Simulation summary

With DFT-r2SCAN, we obtain for IrAg8 (I4/mmm, tetragonal) a volume of 16.8 Å^3/atom. With DFT-r2SCAN, we obtain for Sr2In3Ge (Cm, monoclinic) a volume of 28.6 Å^3/atom. With EAM (force field), we obtain for TaWMo3 (Cm, monoclinic) (under biaxial strain of -1.2% in the (001) plane) a volume of 15.9 Å^3/atom. With r2SCAN+rVV10, we obtain for NaTlCaCl6 (P-31c, trigonal) a volume of 26.6 Å^3/atom. With MS2, we obtain for Na2LaBiS4 (P2/m, monoclinic) a volume of 24.3 Å^3/atom. Calculations on Sc5Co (C2/m, monoclinic) with DFT-PBEsol yield a volume of 20.6 Å^3/atom. Calculations on Fr2LuAgBr6 (Fm-3m, cubic) (uniaxial strain ε = -0.75% along [110]) with DFT-PBEsol yield a volume of 33.6 Å^3/atom. Calculations on IrNb3S6 (P6322, hexagonal) with DFT-r2SCAN yield a volume of 17.3 Å^3/atom. With N12, we obtain for ordered In0.2Ga0.8P0.6Sb0.4 (Imm2, orthorhombic) (uniaxial strain ε = +0.8% along [001]) a volume of 24.1 Å^3/atom. Calculations on Tl2MnCl5Br (I4mm, tetragonal) with r2SCAN+rVV10 yield a volume of 25.4 Å^3/atom. With DFT-r2SCAN, we obtain for ScMgPdCu (F-43m, cubic) a volume of 16.5 Å^3/atom. Calculations on BiMoN3 (Ama2) with DFT-r2SCAN yield a volume of 15.6 Å^3/atom. With DFT-PBEsol, we obtain for PoAlGaO4 (I-4m2, tetragonal) a volume of 19.0 Å^3/atom. Calculations on Y5SbS5 (C2/m, monoclinic) with r2SCAN+rVV10 yield a volume of 24.6 Å^3/atom. Calculations on YLaAl4 (F-43m, cubic) with AM05 yield a volume of 20.8 Å^3/atom. Calculations on RhCu5 (P4/mmm, tetragonal) with PET-MAD-S 1.6 (machine-learned potential) yield a volume of 11.9 Å^3/atom. With r2SCAN+D4, we obtain for Kr (P63/mmc, hexagonal) (pressure: 8 GPa) a volume of 28.6 Å^3/atom. Calculations on Hf4Pd (I4/mmm, tetragonal) with DFT-r2SCAN yield a volume of 20.7 Å^3/atom. Calculations on La2Mo2O7 (I41/a, tetragonal) with r2SCAN+U yield a volume of 13.6 Å^3/atom. Measurements on La2Mo2O7 (Pnnm) find a volume of 13.05 Å³/atom (diffraction). Calculations on NaBeScTe3 (Cmcm, orthorhombic) with r2SCAN+rVV10 yield a volume of 26.8 Å^3/atom. Calculations on NaY(CO3)F2 (Pnma) with DFT-r2SCAN yield a volume of 12.6 Å^3/atom. Experimentally, it has a volume of 12.57 Å³/atom (diffraction). With r2SCAN+rVV10, we obtain for Cu2CdSiSe2S2 (Pmn21, orthorhombic) a volume of 20.4 Å^3/atom. Calculations on Ti2V2CN3 (Pm, monoclinic) with PET-MAD-S 1.6 (machine-learned potential) yield a volume of 9.2 Å^3/atom. Calculations on ScPt9Sb2 (P4/mmm) with DFT-r2SCAN yield a volume of 16.3 Å^3/atom. With HSE06+D3(BJ), we obtain for SnF2Cl2 (P2/c) (at 4.5 GPa) a volume of 17.7 Å^3/atom. Calculations on Cu2CdSiSTe2Se (Cm, monoclinic) with DFT-PBEsol yield a volume of 23.6 Å^3/atom. With HSE12s+SOC, we obtain for BaIr2Cu (R3m) (-2.4% biaxial strain in the (0001) plane) a volume of 21.8 Å^3/atom. With r2SCAN+U+rVV10, we obtain for C2H7K2NO13V2 (P-1, triclinic) a volume of 10.9 Å^3/atom. In the lab, it shows a volume of 11.30 Å³/atom (303 K, diffraction). Calculations on ordered Mg0.2Hg0.8S0.2Te0.8 (I-4m2, tetragonal) with DFT-PBEsol yield a volume of 32.3 Å^3/atom. With DFT-r2SCAN, we obtain for MoCo3Ni8 (R-3m, rhombohedral) a volume of 11.0 Å^3/atom. Calculations on K3Ag2CdCl9 (P-3m1, trigonal) with r2SCAN+rVV10 yield a volume of 26.1 Å^3/atom. With DFT-r2SCAN, we obtain for Pb2ZrHfO6 (P4mm) a volume of 14.3 Å^3/atom.